First-principles data

compound, symmetry, system, method, remark, result, observed
(0001)-oriented PbSb2Te4 surface, #166, "Te termination above Sb, from the bulk band edges", r2SCAN+rVV10, -, surface IP 4.80 eV, -
Sc2W3O12, Pbcn, -, r2SCAN, -, mass per unit volume 4.43 g/cc; decomposition energy ΔE_d (compound minus competing phases) -8 meV per atom; cohesive energy of the solid 6.68 eV per atom, "density = 4440 kg/m³, or 4.44 g/cm³"
C14H12BNO8, #2, -, r2SCAN + SOC, -, valence-band spin splitting 0.00 meV; valence-band spin-splitting coefficient α 0.00 eV Å; conduction-band spin splitting Δ_c 0.00 meV; k-linear conduction-band spin-splitting coefficient 0.00 eV Å, -
CsWBr6, C2/c, -, r2SCAN+U+rVV10 shifted to the HSE06 gap, -, 589 nm refractive index along an indicatrix axis inclined at 4° to a 2.08; refractive index n_b at 589 nm 2.22; refractive index n for 589 nm light polarised almost normal to the a–b plane 2.54, -
Cu2PtGa, #123, -, r2SCAN, -, mean Bader effective charge Q_B of Cu 0.15 e; mean Bader effective charge Q_B of Pt -0.91 e; mean Bader effective charge Q_B of Ga 0.61 e, -
RhTeCl, C2/m, -, r2SCAN+rVV10, -, elastic constant C44 32.6 GPa; elastic constant C55 23.9 GPa; elastic constant C66 10.6 GPa; elastic constant C15 -16.3 GPa; elastic constant C25 -0.9 GPa; elastic constant C35 -21.9 GPa, -
GeSbP, #6, -, r2SCAN+rVV10, -, "hole band mass in a direction inclined at 10° to [001] 0.19 mₑ; m*_h,b 0.84 mₑ; hole effective mass m_h* at 10° from the (100) normal 1.1 mₑ", -
CoIn6Sn2, #189, -, r2SCAN, -, total magnetic moment per atom 0.00 Bohr magnetons per atom, -
trirutile-type MgTa2O6, -, -, r2SCAN, -, B_0 195 GPa, "bulk modulus = 205.8 GPa (powder, high-pressure synchrotron X-ray diffraction)"
TbSb2, #64, -, r2SCAN+rVV10, -, nearest-neighbour Sb–Sb distance 2.83 Å; minimum Tb–Sb interatomic distance 3.09 Å, -
Cu6MgOF11, #1, -, r2SCAN+U, -, avg. Bader vol. (Cu) 10.3 Å3; avg. Bader vol. (Mg) 4.4 Å3; avg. Bader vol. (O) 11.7 Å3; avg. Bader vol. (F) 12.8 Å3, -
ScHfRh, #129, -, r2SCAN, -, interband imaginary permittivity ε″ at 3 eV 14; interband imaginary permittivity ε″ at 5 eV 10, -
cubic Y2O3, #206, native O interstitial (O_i), HSE06, shallow levels aren't counted, most positive stable net charge 2 e; lowest stable charge state q_min -2 e, -
Ti3TaAl8, #38, "neutral vacancy on the Ti sublattice (VTi) (site 2 of 3), relative to the pure elements, supercell of 36 atoms", MACE-MPA-0 (machine-learned potential), -, formation energy E_f 2.09 eV, -
(010)-oriented Mg4La2PtPd surface, #38, thickness t = 4.3 Å, r2SCAN+D3(BJ)+SOC, doubtful, DOS near E_F (about ±0.2 eV) 0.552 states/eV per atom, -
Ge3Si, P21/m, -, HSE06, -, computed minimum vertical band gap 0.758 eV, -